When Ag3AuCa2 (space group R-3m, No. 166) is calculated with r2SCAN+rVV10, the volume is 21.4 Å³/atom. Experimentally, GaLiSe2 (Pna21) has a volume of 22.98 Å³/atom (diffraction). We ran DFT-r2SCAN on GaLiSe2 (space group Pna21, No. 33) and found that its volume is 23.4 Å³/atom. We ran DFT-HSE06 on K3TaNb2O9 (space group P3m1) and found that its volume is 12.8 Å³/atom. We ran DFT-PBEsol on elpasolite Cl6Cs2NaTb and found that its volume is 30.4 Å³/atom. When Ca2CuAl3 (space group P63/mmc) is calculated with DFT-r2SCAN, the volume is 19.9 Å³/atom. When Hf5Pt3 (space group P-4m2) (+1% uniaxial strain along [001]) is calculated with PET-MAD-S 1.6 (machine-learned potential), the volume is 18.6 Å³/atom. We ran r2SCAN+rVV10 on As3La10Se7 (space group C2/m, No. 12) and found that its volume is 28.5 Å³/atom. Experimentally, AsLiMoO6 (Pna21) has a volume of 11.39 Å³/atom (diffraction). When AsLiMoO6 (space group P42nm, No. 102) is calculated with r2SCAN+rVV10, the volume is 9.9 Å³/atom. We ran DFT-r2SCAN on FeP2Ru (space group Pmc21, No. 26) and found that its volume is 12.4 Å³/atom. We ran DFT-r2SCAN on Co2MgNb (space group Fm-3m, No. 225) and found that its volume is 13.7 Å³/atom. When AgAl4Co2Ru (space group I4/mmm, No. 139) is calculated with DFT-PBEsol, the volume is 12.8 Å³/atom. When HgMgO4Zn2 (space group P3m1, No. 156) is calculated with DFT-r2SCAN, the volume is 13.0 Å³/atom. When LaPt4Si (space group Cmmm) is calculated with MACE-MPA-0 (machine-learned potential), the volume is 18.3 Å³/atom. When NbPt2S5Se (space group P3m1, No. 156) is calculated with GFN1-xTB (tight binding) (remark: doubtful: it relaxed to a cell whose proportions differ from the given one's by over 8%), the volume is 16.5 Å³/atom. When Au2K3RbSb2 (space group Pm, No. 6) is calculated with MACE-MPA-0 (machine-learned potential), the volume is 35.6 Å³/atom. When CaPtSi2Zn (space group I-4m2, No. 119) is calculated with DFT-r2SCAN, the volume is 17.2 Å³/atom. When La3BiSe2 (space group P-3m1) is calculated with r2SCAN+rVV10, the volume is 30.7 Å³/atom. We ran DFT-r2SCAN on MgRh2Zn2 (space group P4/mbm, No. 127) and found that its volume is 14.5 Å³/atom. When Au2RhSn4 (space group C2/m, No. 12) is calculated with DFT-r2SCAN, the volume is 22.5 Å³/atom. We ran DFT-HSE06 on Al3Mo2 (space group I4/mmm, No. 139) (at p = 3 GPa) and found that its volume is 14.9 Å³/atom. We ran DFT (LDA) on W2Ti2Ge3Si5 (space group P4mm) and found that its volume is 13.9 Å³/atom. We ran DFT-r2SCAN on GaPdSn (space group F-43m, No. 216) and found that its volume is 19.9 Å³/atom. We ran DFT-HSE06 on V4Co4SiGe3 (space group P-43m) (at 16 GPa) and found that its volume is 12.4 Å³/atom. We ran DFT-r2SCAN on Ba2CuGa3Zn4 (space group P-4m2, No. 115) and found that its volume is 21.5 Å³/atom.